{"formula": "monoclinic AlCsTe2", "sg": "C2/c, #15", "xc": "r²SCAN", "mass density [g cm⁻³]": 4.09, "decomposition energy (negative if stable) [meV per atom]": -98, "atomization energy per atom [eV per atom]": 3.22}
{"formula": "hexagonal Sn3Ir3Sc2", "sg": "P63/mcm, #193", "xc": "GGA-PBE", "mass density [g cm⁻³]": 10.77, "decomposition energy (negative if stable) [meV per atom]": 102, "atomization energy per atom [eV per atom]": 5.51, "density of states at the Fermi energy [per eV per atom]": 0.58}
{"formula": "tetragonal Sn2Ir2Ba", "sg": "I4/mmm, #139", "xc": "r²SCAN", "formation energy from the elements [eV per atom]": -0.47}
{"formula": "orthorhombic Al2Ra3Si2", "sg": "Immm, #71", "xc": "r²SCAN", "electrical resistivity due to phonon scattering at 300 K along the least resistive direction [uOhm cm]": 52.39, "resistivity anisotropy ρ_max/ρ_min": 24.99, "r2SCAN electron-phonon resistivity at 77 K in the Ziman approximation [uOhm cm]": 19.01, "phonon-limited (1/ρ)(dρ/dT) at T = 300 K from r2SCAN [% per K]": 0.358, "τ_Drude (300 K, r2SCAN) [fs]": 10.2, "r2SCAN plasma frequency [eV]": 2.13}
{"formula": "trigonal Ta2LaC3", "sg": "P-3m1, #164", "xc": "the learned potential PET-MAD, at its own relaxed structure and not DFT's", "equilibrium volume predicted by a machine-learned interatomic potential [A^3/atom]": 13.24, "E_f (MLIP energies, MLIP-relaxed geometries) [eV per atom]": -0.430, "MLIP energy above competing phases (MLIP-relaxed structures) [meV per atom]": 133}
{"formula": "orthorhombic ordered Cs0.5Rb0.5SCN", "sg": "Pmm2, #25", "xc": "GGA-PBEsol", "theoretical minimum direct band gap [eV]": 3.45}
{"formula": "Be(N3)Cl", "sg": "Pnna", "xc": "r2SCAN+rVV10", "average volume per atom [A^3/atom]": 17.8}
{"formula": "monoclinic SnMgNd2O6", "sg": "P21/c, #14", "xc": "r²SCAN", "mass density [g cm⁻³]": 6.92, "decomposition energy (negative if stable) [meV per atom]": -5}
{"formula": "hexagonal AuLu3SiS7", "sg": "P63, #173", "xc": "r2SCANh", "theoretical minimum direct band gap [eV]": 2.98, "mass density [g cm⁻³]": 6.77, "decomposition energy (negative if stable) [meV per atom]": 78}
{"formula": "rock-salt SrS", "sg": "Fm-3m", "case": "+2.4% biaxial strain in the (001) plane", "xc": "GW (G0W0@LDA)", "theoretical bandgap energy [eV]": 4.07, "lab value": "unstrained SrS (Fm-3m): band gap = 4.1 eV (298 K)"}
{"formula": "trigonal UNa2As2", "sg": "P-3m1, #164", "xc": "r²SCAN", "formation energy from the elements [eV per atom]": -0.81}
{"formula": "AuCu3-type YIn3", "sg": "Pm-3m", "case": "at 8 GPa", "xc": "PET-OMAD-S (machine-learned potential)", "average volume per atom [A^3/atom]": 21.5, "lab value": "YIn3 (Pm-3m) at ambient pressure: volume = 24.33 Å³/atom (diffraction)"}
{"formula": "CsCu3S2", "sg": "P-3m1", "xc": "r²SCAN", "theoretical bandgap energy [eV]": 1.77}
{"formula": "orthorhombic ZnCa2Li", "sg": "Amm2, #38", "xc": "r²SCAN", "mass density [g cm⁻³]": 2.22, "decomposition energy (negative if stable) [meV per atom]": 36, "atomization energy per atom [eV per atom]": 1.91, "density of states at the Fermi energy [per eV per atom]": 0.71}
{"formula": "Sr2NiSbO6", "sg": "I4/m", "case": "u: 12.0, double counting: following, kelvin: 600", "xc": "PBEsol+DMFT at 600 K with U = 12 eV, paramagnetic", "band gap of the paramagnetic state from DMFT [eV]": 0.0, "maximum persistent local moment μ_loc (one Cartesian component, paramagnetic DMFT) [Bohr magnetons]": 1.0, "highest DMFT-calculated instantaneous local moment along the quantization axis [Bohr magnetons]": 1.42}
{"formula": "tetragonal SnPb2S3", "sg": "I4/mmm, #139", "xc": "GGA-PBEsol", "lowest zone-center optical phonon frequency (negative if imaginary) [cm^-1]": -45.45}
{"formula": "HfTaNb4N6", "sg": "Pm", "case": "-3.6% uniaxial strain along [010]", "xc": "r²SCAN", "DOS within ~0.4 eV of EF [states/eV per atom]": 0.268, "strain energy per atom [meV per atom]": 24.52, "axial stress under uniaxial loading (tensile positive) [GPa]": -19.99}
{"formula": "cubic BeTe", "sg": "F-43m, #216", "xc": "GGA-PBEsol", "average volume per atom [A^3/atom]": 22.0}
{"formula": "monoclinic Mo3O14P2", "sg": "C2, #5", "case": "element: Li", "xc": "r2SCAN+U", "mean binding energy of lithium atoms occupying interstitial voids [eV per atom]": 3.74, "V_avg for Li intercalation [V]": 3.74, "volume expansion upon Li insertion [%]": 7.9, "incorporated Li content x (atoms/f.u.)": 2, "energy above competing phases after full Li insertion [meV per atom]": 40}
{"formula": "tetragonal PbCdSe2", "sg": "P-4m2, #115", "xc": "DFT-LDA", "average volume per atom [A^3/atom]": 32.1}
{"formula": "Fe2CoPdN", "sg": "P4/mmm", "xc": "r²SCAN", "average volume per atom [A^3/atom]": 11.2}
{"formula": "monoclinic TaBiCa2O6", "sg": "P21/c, #14", "xc": "GGA-PBEsol", "theoretical bandgap energy [eV]": 0.00}
{"formula": "tetragonal FeYSi", "sg": "P4/nmm, #129", "xc": "r2SCAN, from the Fermi surface", "mean plasma frequency [eV]": 2.24}
{"formula": "tetragonal MgKP", "sg": "P4/nmm, #129", "xc": "GGA-PBE", "theoretical minimum direct band gap [eV]": 1.71}